When LaPdSi in P-6m2 (-2.4% uniaxial strain along [1-100]) is calculated with LDA (VWN), the DOS near EF (about ±0.2 eV) is 0.742 states/eV per atom and the mean carrier speed at the Fermi energy is 3.863 10⁵ m/s.
When SrCuO2 in Cmcm is calculated with HSE06, the highest zone-centre vibrational wavenumber from HSE06, excluding the LO shift is 576 cm^-1, the Raman scattering efficiency of the strongest peak above 50 cm⁻¹ (HSE06) is 98.9 10⁻⁹ per cm and steradian, the total Raman dS/dΩ (HSE06, non-LO modes with ω > 50 cm⁻¹) is 276.9 10⁻⁹ per cm and steradian and the fraction of the total integrated Raman intensity in the strongest peak (HSE06) is 36 %. As measured, it has a highest zone-centre phonon of 580 cm⁻¹ (single crystal, polarized far-infrared reflectivity fit).
When free carriers (electrons) in cubic ordered In0.75Al0.25Sb in P-43m, cubic is calculated with r2SCAN + spin-orbit coupling (remark: The undoped crystal's own electrons and holes change the coefficient by 10 μV/K or more up to 10¹⁸ per cm³ at 900 K, and the second set's often at heavier doping and lower temperature too. Those values hang on the gap, and on giving electrons and holes the same relaxation time. r2SCAN usually makes a gap too narrow. HSE06 gives these bands a gap of 0.60 eV), the thermoelectric power at 900 K and a carrier density of 1e+18 cm⁻³ is -245 μV K⁻¹, the thermoelectric power at 900 K and a carrier density of 1e+19 cm⁻³ is -217 μV K⁻¹ and the thermoelectric power at 900 K and a carrier density of 1e+20 cm⁻³ is -159 μV K⁻¹.
We ran HSE06 on the (Cl_O + Mg_Zr) complex in monoclinic ZrO2 and found that its pair binding energy for Cl_O[+] + Mg_Zr[2-] → (Cl_O-Mg_Zr)[-] (energy released on pairing) is 1.66 eV and its pair binding energy for Cl_O[0] + Mg_Zr[2-] → (Cl_O-Mg_Zr)[2-] (energy released on pairing) is 1.33 eV.
We ran HSE06 on Cd_Ga in GaN and found that its acceptor ionization energy (0/-) is 0.47 eV and its Ec − ε(0/-) is 2.73 eV. In experiments on GaN (wurtzite, P63mc), the defect level above the valence band is 0.55 eV (for Cd, acceptor, Ga site).
When tetragonal Y2Rh3PtSi4 in P-4m2, tetragonal is calculated with r²SCAN, the imaginary part of the dielectric constant due to interband transitions at 3 eV is 8.9 and the imaginary part of the dielectric constant due to interband transitions at 5 eV is 7.4.
When hexagonal Zr3IrGa5 in P-62m, hexagonal is calculated with r²SCAN, the average interband dielectric loss factor ε″ over the 800–2500 nm band is 21.
When triclinic Y3PdPt in P-1, triclinic is calculated with r²SCAN, the electric field gradient Vzz at Pd is -5.64 ×10²¹ V/m², the Pd-site field-gradient asymmetry parameter is 0.82, the Pd quadrupolar coupling magnitude is 90.0 MHz and the highest zero-field quadrupole resonance frequency of the Pd nuclei is 24.5 MHz.
When tetragonal GdCoOsSi2 in I-4m2, tetragonal is calculated with r²SCAN, the heat of formation is -0.74 eV per atom.
When rhombohedral Ca2Ni3Cu in R-3m, rhombohedral is calculated with r²SCAN, the Ni quadrupolar coupling magnitude is 10.5 MHz, the highest zero-field quadrupole resonance frequency of the Ni nuclei is 5.27 MHz, the electric field gradient Vzz at Cu is -5.62 ×10²¹ V/m², the Cu-site field-gradient asymmetry parameter is 0.00, the Cu quadrupolar coupling magnitude is 29.9 MHz and the highest zero-field quadrupole resonance frequency of the Cu nuclei is 14.9 MHz.
We ran PBEsol on rhombohedral CdMg4S2Se3 in R3m, rhombohedral and found that its ΘD (elastic) is 249.6 K.
When tetragonal CaSeO4 in I4_1/amd, tetragonal is calculated with r²SCAN, the heat of formation is -1.81 eV per atom. Experimentally, CaSeO4 (phase not stated) has a formation enthalpy of -265.25 kcal/mol (298 K).
When Er_Mg in tetragonal MgBeSe2 in I-42d, tetragonal is calculated with r2SCAN with HSE06 band edges (remark: further charges may be stable), the PL FWHM (300 K, hole capture, initial charge 0) is 0.28 eV.
When C_Si in beta-Si3N4 in P6_3/m, hexagonal is calculated with HSE06 (remark: shallow levels aren't counted), the q_max (most positive stable charge) is 1 e.
When monoclinic Cu2ZnGeTeS3 in Cm, monoclinic is calculated with GW (G0W0@r2SCAN), the Z factor at the valence band edge is 0.70 and the renormalisation factor Z at the conduction-band minimum is 0.74.
We ran PET-OMat-S (machine-learned potential) on tetragonal VW2Mo5 in I4/mmm, tetragonal (remark: without LO-TO splitting) and found that its highest phonon wavenumber at q = 0 (without LO–TO splitting) is 264 cm^-1.